DFT results

Formula, Space group, Case, lab value, Method, Calculated band gap [eV]
Al2Mg2Se5, "P-3m1, trigonal", -, -, DFT-HSE06, 2.14
Sn3Ge4C, "P3m1, trigonal", -2.25% biaxial strain in the (10-10) plane, -, DFT-r2SCAN, 0.00
scheelite lutetium orthophosphate, -, -, LuPO4 (I41/amd): band gap = 8.27 eV (approximate), DFT-PBE, 5.78
hexagonal K2SiF6, P63mc, -, "K2SiF6 (Fm-3m): optical gap = 9.6 eV (powder, 7.3 K, exciton peak in synchrotron VUV luminescence excitation spectrum)", DFT-HSE06, 9.97
KAl(SO4)2, P-3m1, -, -, DFT-HSE06, 7.81
lithium bismuthide, "R3m, rhombohedral", -, Li3Bi (Fm-3m): band gap = 0.7 eV (thermal gap), DFT-HSE06, 0.98
CdCsSbS3, "Ama2, orthorhombic", -, -, DFT-r2SCAN, 2.70
TlIBrF, "P21/m, monoclinic", -, -, DFT-HSE06, 2.87
rubidium lead triiodide, "Pnma, orthorhombic", -, -, DFT-HSE06, 3.18
BiY3O4Br4, "Pmm2, orthorhombic", -, -, DFT-r2SCAN, 4.20
fergusonite lanthanum niobate, "C2/c, monoclinic", -, "optical gap = 4.35 eV (from a fit that allows for excitons, at an unstated temperature, by diffuse reflectance, on a powder)", HSE06@PBE, 5.58
Al2BiYSe6, "Pm, monoclinic", -, -, an optimally tuned hybrid with spin-orbit coupling, 1.92
Ag3Sb, "Pmmn, orthorhombic", -1% biaxial strain in the (010) plane, "unstrained Ag3Sb (phase not stated): band gap = 0 eV (metallic, no gap)", DFT-PBE, 0.00
Ca2HIO6, P1, -, -, G0W0 with spin-orbit coupling, 5.48
gray tin (tin), -, "+1.6% biaxial strain in the (110) plane, other dimensions held", "unstrained Sn (α, Fd-3m): band gap = 0.0 eV (300 K)", r²SCAN+SOC, 0.00
rock salt cesium chloride, "Fm-3m, cubic", -, CsCl (Pm-3m): band gap = 8.3 eV, rSCAN, 5.44